DFT results

Crystal; Space group; Case; Functional; Result; lab value
Co4MgTb; F-43m; (100) surface plane, terminated by half a layer of Mg over 2 Co; r2SCAN meta-GGA; work function Φ 3.89 eV; -
BeHg3S2Se2; Fmm2; -; DFT (PBEsol); minimum optical phonon frequency ω_min at the Γ point (imaginary modes negative) 23.81 cm-1; -
Co2Ga3Pd; P4/mmm; -; r2SCAN meta-GGA; "imaginary dielectric function ε2 (interband only) at 3 eV 11; imaginary dielectric function ε2 (interband only) at 5 eV 10"; -
AgBaFS; P4/nmm; (101) surface plane, terminated by S over AgF; r2SCAN meta-GGA; computed forbidden gap width at the crystal surface 1.41 eV; -
Br6InRbSn; P312; -; MACE-MPA-0 (machine-learned potential); minimum optical phonon frequency ω_min at the Γ point (imaginary modes negative) 10.69 cm-1; -
FeCoIr3; R3m; -; r2SCAN meta-GGA; "occupation n_3d per Fe atom 6.6; occupied Fe 3d band center relative to the Fermi level -3.18 eV; occupation n_3d per Co atom 7.7; occupied Co 3d band center relative to the Fermi level -2.73 eV; occupation n_5d per Ir atom 7.9; occupied Ir 5d band center relative to the Fermi level -3.70 eV"; -
CoCuSe2; Cm; double counting: fixed, bands: pbesol, kelvin: 600; PBEsol+DMFT at 600 K with a fixed double counting; spectral weight on magnetic ions normalised to the total at the poorer edge of the DMFT energy gap, assigned 0 if there is no gap or a broad band sets it 0.00 %; -
gamma-Cu3Sn; -; at a pressure of 12 GPa; DFT-LDA; computed band gap 0.00 eV; Cu3Sn (Cmcm) at ambient pressure: band gap 0 eV (metallic, no gap)